Simulation summary

Formula & Symmetry & System & Theory & Remark & Result & measured \\
\hline
Tm2CrS4 & Pca21 & - & r2SCAN & 4f levels left out & distance to the convex hull 25 meV/atom; crystallographic density D$_x$ 6.00 g cm⁻³; total magnetic moment without the 4f contribution 0.00 μB per formula unit & - \\
KBeInF4 & P21/m & - & r2SCAN+rVV10 & - & mean Bader atomic volume of potassium 19.1 Å³; mean Bader atomic volume of beryllium 1.3 Å³; mean Bader atomic volume of indium 25.1 Å³; mean Bader atomic volume of fluorine 15.2 Å³ & - \\
Ca$_6$PSSb$_2$ & P2$_1$/c & - & r2SCAN+rVV10 & - & D(E$_F$) with spin-orbit interaction 0.22 per eV per atom & - \\
AgTaS3 & Cmcm & at 300 K & r2SCAN & - & median speed of heat-carrying phonons along the highest-κ direction 2.0 km/s; median phonon scattering time for heat-carrying modes in the direction of best heat conduction 5.5 ps & - \\
beta-FeB & Pnma & - & r2SCAN & - & max. atomic-sphere spin moment m$_s$ 2.19 μB; energy difference E$_{non}$-AM − E$_{AM}$ between the most stable non-altermagnetic and altermagnetic orders -101 meV per magnetic atom & ordered moment 1.1 μB (for Fe, 4 K, magnetisation) \\
VCoSi on top of 3C-SiC (001) & - & - & r2SCAN with HSE06 band edges & this method failed its lab check & E$_c$ − E$_F$ at the interface 0.44 eV; E$_F$ − E$_v$ at the interface 1.78 eV & - \\
CsMo(AsO4)2 & P-1 & - & HSE06 & - & calculated lowest direct bandgap 1.86 eV & - \\
Ag2CdSiSe2S2 & C2 & S vacancy, in the growth that favours it most & r2SCAN with HSE06 band edges & - & formation energy in the +2 charge state with the Fermi level at the valence band maximum 0.99 eV; formation energy in the +1 charge state with the Fermi level at the valence band maximum 1.92 eV; formation energy in the 0 charge state with the Fermi level at the valence band maximum 1.63 eV; formation energy in the -1 charge state with the Fermi level at the valence band maximum 3.14 eV; formation energy in the -2 charge state with the Fermi level at the valence band maximum 5.00 eV & - \\
Sr2Ca2As2O & I4/mmm & electrons & HSE06 with spin–orbit coupling & - & S (600 K, doping 1e+18 cm⁻³) -442 uV/K; S (600 K, doping 1e+19 cm⁻³) -248 uV/K; S (600 K, doping 1e+20 cm⁻³) -93 uV/K & - \\
Ba$_2$Cu$_3$GaSn$_4$ & P$\bar{4}$m2 & - & r2SCAN & - & lightness (L*) 76; colour parameter a* -1; yellowness (b*) 1; C*$_{ab}$ 1 & - \\
Bi$_6$O$_{12}$Pb & R$\bar{3}$ & - & HSE06 & - & calculated band gap 0.0 eV & - \\
Fe3Co4Ge & P4/mmm & - & HSE06 & without LO-TO splitting & highest phonon wavenumber at q = 0 (without LO–TO splitting) 295 cm^-1 & - \\
V5Mn3 & P4/mmm & - & r2SCAN & - & unscreened plasma frequency 4.28 eV; root mean square (RMS) electron velocity on the Fermi surface 4.25 ×10⁵ m/s; electrical resistivity times electron MFP 12.2 ×10⁻¹⁶ Ω m²; ħω_p,min 3.04 eV; maximum plasma frequency 4.78 eV; ρ × λ (best axis) 9.67 ×10⁻¹⁶ Ω m² & - \\
matlockite-type strontium fluoride chloride & - & positive charge carriers (holes) & r2SCAN with spin–orbit coupling & The holes are so heavy that they may hop rather than move in bands, which the calculation assumes & largest ratio of power factor to scattering time at 300 K 12 ×10¹⁰ W/(m K² s); largest ratio of power factor to scattering time at 600 K 24 ×10¹⁰ W/(m K² s); largest ratio of power factor to scattering time at 900 K 27 ×10¹⁰ W/(m K² s) & - \\
2H-molybdenum(IV) sulfide & P6$_3$/mmc & Ba$_\text{Mo}$ defect & DD-RSH-CAM & further charges may be stable & (+1/0) thermodynamic transition level above the valence band edge 0.01 eV; (+1/0) thermodynamic transition level below the conduction band edge 1.47 eV; (0/-1) thermodynamic transition level above the valence band edge 0.30 eV; (0/-1) thermodynamic transition level below the conduction band edge 1.18 eV; (-1/-2) thermodynamic transition level above the valence band edge 1.27 eV; (-1/-2) thermodynamic transition level below the conduction band edge 0.21 eV & - \\
HfSb$_2$Zr$_2$ & P4/mbm & - & r2SCAN & - & bulk modulus B 115 GPa & - \\
Al$_2$Mo$_5$V & P$\bar{4}$m2 & - & r2SCAN & - & G-modulus 126 GPa; modulus of elasticity in tension 319 GPa; transverse contraction ratio 0.27; crystallographic density D$_x$ 8.16 g cm⁻³; K 228 GPa; A$_U$ 0.16 & - \\
As1 Ga1 S4 & I$\bar{4}$, #82 & - & GLLB-SC & - & calculated direct band gap 3.593 eV & - \\
YZrIr & Pnma & - & r2SCAN & - & D(E$_F$) with spin-orbit interaction 0.83 per eV per atom; cohesive energy with SOC 6.18 eV atom⁻¹ & - \\
Cr$_2$MoV$_8$ (10$\bar{1}$) & C2/m & - & r2SCAN & - & γ$_{surf}$ 2.7 J/m^2 & - \\
La4Ti5O2S12 & Amm2 & - & r2SCAN shifted to the HSE06 gap & - & static index of refraction (electronic only) 3.07; high-frequency dielectric constant ε$_∞$ 9.43; real part of the complex refractive index at 589 nm 2.70; Δn (long-wavelength limit) 0.208; birefringence value (Δn) at λ = 589 nm 0.150; absorption threshold for vertical transitions at α = 1 μm⁻¹ 1.21 eV & - \\
Mn2Fe5Al & I4/mmm & (100) surface, 9.7 Å film & PBEsol & - & near-Fermi-level density of states (DOS, window half-width ≈ 0.2 eV) 1.321 states/eV per atom; spin polarization near the Fermi level 18.62 %; maximum atom-resolved spin moment 2.431 μB & - \\
RuZn5 & Immm & - & r2SCAN with the coupling to phonons & - & γ (r2SCAN) 5.70 mJ/(mol K²) & - \\
Y$_2$WO$_6$ (yttrium oxytungstate) & P2$_1$2$_1$2$_1$ & C$_\text{O}$ defect, 4a position with (x, y, z) = (0.18, 0.64, 0.82) & r2SCAN with HSE06 band edges & further charges may be stable & no. of unpaired electrons for defect charge +4 0.00; no. of unpaired electrons for defect charge +3 1; no. of unpaired electrons for defect charge +2 0.00; no. of unpaired electrons for defect charge 0 0.00; no. of unpaired electrons for defect charge -2 0.00 & - \\
AlIn$_2$Mg$_9$ & P4/mmm & - & r2SCAN & - & aluminum electric field gradient (V$_{zz}$) -0.13 ×10²¹ V/m²; EFG asymmetry (Al) 0.00; abs(C$_Q$) for Al 0.471 MHz; highest zero-field quadrupole resonance frequency of the Al nuclei 0.141 MHz & - \\
GeNiO$_6$Pt & Cm & - & GW (G0W0 from HSE06) & - & calculated band gap 2.8 eV & - \\
AuBa$_2$Ge & P2$_1$/m & - & r2SCAN & - & ρ × λ (worst axis) 69.6 ×10⁻¹⁶ Ω m² & - \\
Au$_3$Ba$_3$Ga & C2/m & - & r2SCAN & - & G-modulus 11.4 GPa; modulus of elasticity in tension 30.5 GPa; transverse contraction ratio 0.34; crystallographic density D$_x$ 8.10 g cm⁻³; K 29.8 GPa; A$_U$ 0.88 & - \\
CdGe$_2$Na$_2$S$_6$ & Cc & - & r2SCAN & - & G-modulus 12.9 GPa; modulus of elasticity in tension 33.1 GPa; transverse contraction ratio 0.29; crystallographic density D$_x$ 3.07 g cm⁻³; K 25.2 GPa; A$_U$ 0.52 & density 3.128 g/cm³ (monoclinic, calculated from X-ray cell) \\
IrMgSn & F$\bar{4}$3m & - & r2SCAN & - & minimum Ir–Sn interatomic distance 2.70 angstrom; minimum Mg–Ir interatomic distance 2.70 angstrom & - \\
BBe$_3$N$_3$ & R3m & - & HSE06 & - & calculated band gap 5.8 eV & - \\
ordered Sr$_{0.25}$Ca$_{0.75}$Ni & P3m1 & - & PBEsol & - & near-Fermi-level density of states (DOS, window half-width ≈ 0.2 eV) 0.776 states/eV per atom; maximum atom-resolved spin moment 0.120 μB & - \\